DFT results

* ZrPdPb (space group F-43m), on the lattice of TiPdPb: HSE06 calculated smallest direct gap 1.437 eV, shear modulus (Hill average) 67.63 GPa, Young's modulus (Hill average) 179.9 GPa, elastic constant C11 256.0 GPa, elastic constant C12 136.9 GPa, elastic constant C44 73.62 GPa
* BaO₅Ti₂ (space group Pnma), conduction electrons: HSE06 + spin-orbit coupling Seebeck coefficient at 900 K (doping 1e+18 per cm³) -739 μV/K, Seebeck coefficient at 900 K (doping 1e+19 per cm³) -540 μV/K, Seebeck coefficient at 900 K (doping 1e+20 per cm³) -343 μV/K, Seebeck coefficient at 900 K (doping 1e+21 per cm³) -156 μV/K
* La₂PdZn₃ (space group Pmm2), Vac_La (q = 0) defect, 1a site (0, 0, 0), La-rich conditions: r2SCAN unrelaxed formation energy 3.16 eV, change of net moment 0.0 μB
* Ac₂CeO₆Rb₃ (space group C2/m): r2SCAN+U shifted to the HSE06 gap refractive index at 589 nm (perpendicular to the ab plane) 1.82, refractive index at 589 nm (along a) 1.89, refractive index at 589 nm (along b) 1.89
* double perovskite Ca₂CoO₆Re: HSE06 calculated band gap 1.16 eV
* amorphous silicon lanthanum titanium oxide (La/(Si+La+Ti) = 0.19, Ti/(Si+La+Ti) = 0.14): r2SCAN+rVV10 (remark: a learned potential made the glass) density 3.28 g/cm³
* GeSi₂ (space group I4₁/amd), -1% [100] uniaxial strain: r2SCAN volume 20.7 Å³ per atom
* BaF₂(111) covered by Ni(001): r2SCAN+rVV10 (remark: this method failed a lab check: a work of adhesion's change between two substrates) work of separation 0.69 J/m², work of adhesion (at most twice the metal's surface energy) 0.69 J/m², contact angle 140 degrees
* Rh₃TaZn₂ (space group Cmmm): r2SCAN elastic constant (C11) 352 GPa, elastic constant (C12) 121 GPa, elastic constant (C13) 173 GPa, elastic constant (C22) 339 GPa, elastic constant (C23) 183 GPa, elastic constant (C33) 278 GPa
* La₄MgO₁₂Ti₃ (space group P1̄): r2SCAN+U bulk modulus 161 GPa
* BaSrPtAg (space group Amm2): r2SCAN states at Fermi level with spin-orbit coupling 0.46 per eV per atom
* ThCr2Si2-type As₂Ni₂Pr: r2SCAN states at the Fermi level 0.39 per eV per atom
* C24H32Br6N4Pb (space group P-1): r2SCAN+rVV10 mean Bader basin volume (N) 11.5 Å³, mean Bader basin volume (H) 5.0 Å³, mean Bader basin volume (Pb) 24.8 Å³, mean Bader basin volume (C) 10.3 Å³, mean Bader basin volume (Br) 39.9 Å³
* FeSi-type RuSi (space group P2₁3), -3% [001] uniaxial strain: PBEsol+DMFT calculated band gap 0.00 eV; vs experiment: unstrained RuSi (P213): band gap 0.31 eV (activated resistivity)
* O₃PtSr₂ (space group Immm): r2SCAN (remark: has imaginary modes; without LO-TO splitting) highest zone-center phonon 645 cm⁻¹
* NbPtSe5 (space group Cmcm): HSE06 calculated band gap with spin-orbit coupling 0.00 eV